Calculated properties

Formula	Symmetry	System	experiment	Theory	Volume per atom [Å³/atom]
C3H3BrN2S3	P21/m, no. 11	-	-	DFT (LDA)	14.7
Na2TaVS4	P-6, no. 174	-	-	hybrid DFT (HSE06)	16.9
Nb19Ge5	Pmmm, no. 47	-	-	DFT (r2SCAN)	17.2
FeNb4V3Se20	Pm, no. 6	-	-	r2SCAN+rVV10	21.7
NiCuTe	F-43m, no. 216	pressure: 20 GPa	-	TM	14.2
Ag4F3	Amm2, no. 38	-	-	DFT (r2SCAN)	14.5
YIrC	P42/mmc	-	-	DFT (r2SCAN)	16.6
Yb2NiRuO6	C2/m, no. 12	-	-	r2SCAN+U	11.3
Sc2Hf3Fe	P63/mmc, no. 194	-	-	hybrid DFT (HSE06)	21.2
NaFeVTe3	P21/m	-	-	DFT (r2SCAN)	25.9
LaPdAg	Pnma, no. 62	-	-	DFT (r2SCAN)	22.7
C18H10F2N2O4	P-1, no. 2	pressure: 1 GPa	C18H10F2N2O4 (P-1) at ambient pressure: volume = 10.92 Å³/atom (293 K, diffraction)	DFT (LDA)	8.9
Ba5SrO6	C2/m, no. 12	-	-	DFT-PBEsol	20.0
LiBeBi	P63mc, no. 186	-	-	r2SCAN+rVV10	18.3
NZP-type KZr2(AsO4)3	-	-	-	DFT (r2SCAN)	16.4
Y3Pt7Si4	C2/m, no. 12	-	-	DFT (r2SCAN)	17.0
LaYCo2Bi4	P4mm, no. 99	1/1 SL	-	MACE-MPA-0 (machine-learned potential)	25.1
La2ZnSi3	P-6m2, no. 187	-	-	DFT (r2SCAN)	22.0
Ba5Sb2P	C2/c	-	-	r2SCAN+rVV10	42.4
Au2S2IBr	P1, no. 1	-	-	HSE06+D3(BJ)	25.3
Hf4TiZn3	P4/mmm	-	-	DFT (r2SCAN)	18.4
CdHfF6	P4/mmm, no. 123	-0.75% (001) biaxial strain	-	SevenNet-0+D3(BJ) (machine-learned potential)	20.6
La2CoGeN	P21/m, no. 11	-	-	DFT (r2SCAN)	21.0
In4SnSe4	Pa-3, no. 205	-	-	r2SCAN+D3(BJ)-ATM	29.2